{"compound": "KGaGe", "space_group": "P63/mmc", "system": "element: K", "method": "r2SCAN+rVV10, harmonic, at constant volume", "harmonic heat capacity at 298 K by r2SCAN [J/(mol K)]": 71.4}
{"compound": "indium niobium fluoride InNbF6", "space_group": "R-3", "method": "r2SCAN+rVV10, harmonic, at constant volume", "harmonic heat capacity at 298 K by r2SCAN [J/(mol K)]": 168.8}
{"compound": "copper mercury tin telluride Cu2HgSnTe4", "space_group": "I-42m", "system": "element: Cu", "method": "r2SCAN, harmonic, at constant volume", "harmonic heat capacity at 298 K by r2SCAN [J/(mol K)]": 194.4}
{"compound": "half-Heusler RhThSb", "method": "r2SCAN+rVV10, harmonic, at constant volume", "harmonic heat capacity at 298 K by r2SCAN [J/(mol K)]": 72.9}
{"compound": "Na2Ag2Br3Cl", "space_group": "P4/mmm", "method": "r2SCAN, harmonic, at constant volume", "harmonic heat capacity at 298 K by r2SCAN [J/(mol K)]": 194.4}
{"compound": "Y-Ni-Sn compound Y2Ni2Sn", "space_group": "P4/mbm", "method": "r2SCAN, harmonic, at constant volume", "harmonic heat capacity at 298 K by r2SCAN [J/(mol K)]": 121.0}
{"compound": "cesium cerium bromide Cs2CeBr6", "space_group": "Fm-3m", "system": "element: Cs", "method": "r2SCAN+rVV10, harmonic, at constant volume", "harmonic heat capacity at 298 K by r2SCAN [J/(mol K)]": 220.5}
{"compound": "lithium barium antimonide LiBaSb", "space_group": "P63/mmc", "system": "element: Ba", "method": "r2SCAN+rVV10, harmonic, at constant volume", "harmonic heat capacity at 298 K by r2SCAN [J/(mol K)]": 70.2}
{"compound": "Ca2(HF)2(AsF6)(HF2)2F", "space_group": "P4322", "method": "r2SCAN, harmonic, at constant volume", "harmonic heat capacity at 298 K by r2SCAN [J/(mol K)]": 342}
{"compound": "In2RaPo4", "space_group": "I422", "method": "r2SCAN, harmonic, at constant volume", "harmonic heat capacity at 298 K by r2SCAN [J/(mol K)]": 172.2}
{"compound": "GaTaO4", "space_group": "Pc", "method": "r2SCAN, harmonic, at constant volume", "harmonic heat capacity at 298 K by r2SCAN [J/(mol K)]": 108.6}
{"compound": "sodium metaborate (NaBO2)", "space_group": "P63/m", "system": "element: Na", "method": "r2SCAN, harmonic, at constant volume", "harmonic heat capacity at 298 K by r2SCAN [J/(mol K)]": 63.6, "experiment": "NaBO2 (R-3c): heat capacity = 65.92 J/(mol K) (298.15 K, evaluated compilation)"}